First-principles data

With r2SCAN+SOC, we obtain for electrons in Ba4OBr6 (P63mc) a maximum PF/τ at room temperature of 13 ×10¹⁰ W/(m K² s), a maximum PF/τ at 600 K of 25 ×10¹⁰ W/(m K² s) and a maximum PF/τ at 900 K of 30 ×10¹⁰ W/(m K² s).

Calculations on electrons in Al6C3N2 (R-3m) with r2SCAN+SOC (remark: The undoped crystal's own electrons and holes change the coefficient by 10 μV/K or more up to 10²⁰ per cm³ at 300 K, up to 10²⁰ at 600 K and up to 10²⁰ at 900 K, and the second set's often at heavier doping and lower temperature too. Those values hang on the gap, and on giving electrons and holes the same relaxation time. r2SCAN can close a real gap. HSE06 gives these bands a gap of 0.40 eV) yield a maximum PF/τ at room temperature with a Seebeck coefficient of at least 100 μV/K in magnitude of 10 ×10¹⁰ W/(m K² s).

With r2SCAN, we obtain for Ca4NpN5 (I4/m) a CBM effective mass of 27.00 m_0.

With r2SCAN+U, we obtain for Rb2NaMnF6 (I4/mmm) a T_Curie of 0.75 K, a magnetic ordering temperature in the mean-field approximation of 1.3 K, a Curie-Weiss temperature θ_CW of 1.3 K, a total magnon bandwidth W_mag of 0.55 meV, a spin-wave stiffness coefficient of 0.59 meV Å² and a micromagnetic exchange stiffness of 0.01 pJ/m. In experiments on it, the Curie-Weiss temperature is -8 K (powder, magnetic susceptibility).

With HSE06+SOC, we obtain for holes in Ba2ZnS3 (Pnma) a thermopower at 900 K for a doping level of 1e+18 cm⁻³ of 709 μV/K, a thermopower at 900 K for a doping level of 1e+19 cm⁻³ of 511 μV/K, a thermopower at 900 K for a doping level of 1e+20 cm⁻³ of 316 μV/K and a thermopower at 900 K for a doping level of 1e+21 cm⁻³ of 140 μV/K.

With r2SCAN+rVV10, we obtain for tetragonal Ni3P(110) deposited on cubic NiAl(110) a work of separation of 2.87 J m⁻², a shortest nearest-neighbour distance across the interface of 2.31 angstrom and a V_CPD of -0.0145 eV.

With DD-RSH-CAM, we obtain for Zn on Li's site in CsLiCN2 (P2/c) a transition level (+/-) above E_v of 4.18 eV and a transition level (+/-) below E_c of 1.27 eV.

With r2SCAN, we obtain for Ta5Ga3 (I4/mcm) an interband part of Im ε(ω) at a photon energy of 0.5 eV of 77, an interband part of Im ε(ω) at a photon energy of 0.75 eV of 42, an interband part of Im ε(ω) at a photon energy of 1 eV of 29, an interband part of Im ε(ω) at a photon energy of 1.25 eV of 25, an interband part of Im ε(ω) at a photon energy of 1.5 eV of 25 and an interband part of Im ε(ω) at a photon energy of 2 eV of 20.

With HSE06, we obtain for C7H3OClF2 (P-1) a calculated lowest direct bandgap of 3.87 eV and a calculated SOC-corrected band gap of 3.83 eV.

With r2SCAN+U, we obtain for FeTiTaO6(110) (P42nm) (terminated by 3 O, with Fe2Ti2Ta2O6 beneath) an on-site magnetic moment μ of the outermost Fe atoms of 3.89 μB.

With HSE06, we obtain for the V(Mg) defect in anti-bixbyite Mg3N2 (remark: further charges may be stable) a double acceptor level (-/2-) above E_v of 1.47 eV and a double acceptor level (-/2-) below E_c of 1.29 eV.

Calculations on WIr2 (C2/m) with HSE06 yield a density of states N(E) averaged over approximately E_F ± 0.2 eV of 0.557 states/eV per atom.

With r2SCAN, we obtain for AgZnGaTe3(112) (Cm) a specific surface energy of 0.29 J m⁻².

With HSE06+SOC, we obtain for electrons in MgCuP (Pnma) a thermopower at room temperature for a doping level of 1e+18 cm⁻³ of -403 μV/K, a thermopower at room temperature for a doping level of 1e+19 cm⁻³ of -212 μV/K and a thermopower at room temperature for a doping level of 1e+20 cm⁻³ of -67 μV/K.

Calculations on HfPt3Zn2 (P-3m1) with r2SCAN yield an orbital-resolved DOS at E_F for Hf 5d (eV⁻¹ per Hf atom) of 0.61, an orbital-resolved DOS at E_F for Pt 5d (eV⁻¹ per Pt atom) of 0.27 and an orbital-resolved DOS at E_F for Zn 3d (eV⁻¹ per Zn atom) of 0.007.

Calculations on Ta2NbRh (P4/mmm) with r2SCAN yield a resistivity × MFP, worst axis of 13.4 ×10⁻¹⁶ Ω m².

Calculations on ScZr2 (P6/mmm) with r2SCAN yield a bulk modulus B of 84 GPa.

Calculations on Zr9O2N4 (P-3c1) with r2SCAN yield a root-mean-square Fermi velocity of 0.34 ×10⁶ m/s, a logarithmic average phonon frequency ω_log of 26 meV, a coupling-weighted RMS phonon energy of 33 meV, an Eliashberg function moment 2∫ω α²F(ω) dω of 470 meV², a phonon energy at 50% of the integrated e-ph coupling strength λ of 23 meV and a maximum phonon energy of 70 meV.

With r2SCAN, we obtain for CaBe2Ge2-type LaIr2Si2 a bulk resistivity at room temperature of 47.0 micro-ohm cm.

Calculations on In3NAs2 (P3m1) (-2% equibiaxial strain in (10-10)) with PBEsol (remark: without LO-TO splitting) yield an ω_max(Γ) of 496 1/cm.

With PET-OMAD-S (machine-learned potential), we obtain for YAgSe2 (C2/m) an isotropic shear modulus μ (Hill approximation) of 19.10 GPa, a polycrystalline Young's modulus (Hill) of 49.96 GPa, a maximum zone-centre phonon frequency ω_max of the modelled cell of 198.9 1/cm, a polycrystalline Poisson's ratio ν (Hill average) of 0.307, an isotropic aggregate V_P of 3.414 km/s and a transverse acoustic velocity v_T in polycrystalline form of 1.800 km/s.

With r2SCAN+rVV10 with HSE06 band edges, we obtain for cubic ZrOS(110) on top of monoclinic LaTaO4(100) a valence-band offset (ZrOS minus LaTaO4) of 2.05 eV and a conduction-band offset (ZrOS minus LaTaO4) of 0.54 eV.

Calculations on Ba3In2PaO9 (P-3m1) with r2SCAN yield a Bader volume averaged over Ba sites of 23.6 Å3, a Bader volume averaged over In sites of 11.0 Å3, a Bader volume averaged over Pa sites of 14.8 Å3 and a Bader volume averaged over O sites of 14.2 Å3.

With r2SCAN, we obtain for YScO3 (Ibca) an average Bader charge of Y of 2.20 e, an average Bader charge of Sc of 2.10 e and an average Bader charge of O of -1.43 e.

With r2SCAN+rVV10 shifted to the HSE06 gap, we obtain for LaInGeS4 (P21) a calculated onset energy in excess of the band gap E_g of 0.48 eV, an absorption threshold for vertical transitions at α = 10 μm⁻¹ of 2.96 eV, a direct absorption coefficient at 589 nm of 0.00 per μm and an ideal solar cell efficiency for a 0.5 μm thick absorber with direct absorption only of 9.1 %.

With HSE06, we obtain for scheelite-type CaWO4 (at 3 GPa) (remark: without LO-TO splitting) an ω_max(Γ) of 956 1/cm. When CaWO4 (I41/a) at ambient pressure is measured, the highest zone-centre phonon is 911 cm⁻¹ (room-temperature Raman scattering).

Calculations on Sn4As (R-3m) with r2SCAN yield a net transport spin polarization along the majority-spin direction of 0.00 %, a minimum directional plasma frequency of 5.33 eV, an intraband plasma frequency maximised over crystal directions of 6.82 eV, an electron mean free path–resistivity product λρ_0 of 13.9 10⁻¹⁶ Ω m², a minimum ρλ over the transport axes of 12.2 10⁻¹⁶ Ω m² and a ρ_0λ along the worst transport axis of 19.4 10⁻¹⁶ Ω m².

With r2SCAN, we obtain for Ti4SnC2Se (P-6m2) (at 10 GPa) a density of states N(E) averaged over approximately E_F ± 0.2 eV of 0.399 states/eV per atom.

With r2SCAN, we obtain for SrRh6Sn6 (Immm) a bulk modulus B of 142 GPa.

Calculations on In3CrF6 (P4/mnc) with r2SCAN+U yield a Bader volume averaged over In sites of 26.7 Å3, a Bader volume averaged over Cr sites of 7.5 Å3 and a Bader volume averaged over F sites of 14.4 Å3.

With PET-OMat-S (machine-learned potential), we obtain for Cd3HgZn2S6 (P3m1) a wavenumber of the lowest-lying optical phonon at the Brillouin zone centre (negative if imaginary) of 25.02 1/cm, a mean κ_lat (T = 300 K) of 2.869 W m⁻¹ K⁻¹, a lattice contribution to the thermal conductivity normal to the c axis at room temperature of 3.308 W m⁻¹ K⁻¹, a κ_L along the c axis at room temperature of 1.992 W m⁻¹ K⁻¹ and a lattice thermal conductivity (κ_xx + κ_yy + κ_zz)/3 at room temperature with one isotope per element of 2.942 W m⁻¹ K⁻¹.

With r2SCAN+U, we obtain for TlFeNpO6 (P-31c) a formation energy relative to the convex hull of 54 meV/atom and a crystallographic density D_x of 8.37 g/cc.